| Formula | Symmetry | experiment | Functional | αL (directional avg., 300 K, HSE06) [×10⁻⁶ K⁻¹] | Mean αL (HSE06, 300–1000 K) [×10⁻⁶ K⁻¹] | Average Grüneisen parameter at 300 K (HSE06) | Rate of pressure rise with temperature at constant volume (HSE06, 300 K) [MPa/K] | KR (300 K, HSE06) [GPa] | Specific heat at constant pressure at 300 K calculated with HSE06 [J/(mol K)] |
|---|---|---|---|---|---|---|---|---|---|
| TaN (tantalum nitride) | P-62m | linear thermal expansion coefficient 3.2 10⁻⁶/K (ε, hexagonal), bulk modulus 288 GPa (powder, synchrotron X-ray diffraction in a diamond anvil cell), heat capacity 41 J/(mol K) (ε, hexagonal) | first-order quasi-harmonic phonons in HSE06 (with r²SCAN's k-mesh correction) | 3.8 | 4.9 | 1.46 | 3.81 | 329.1 | 35.8 |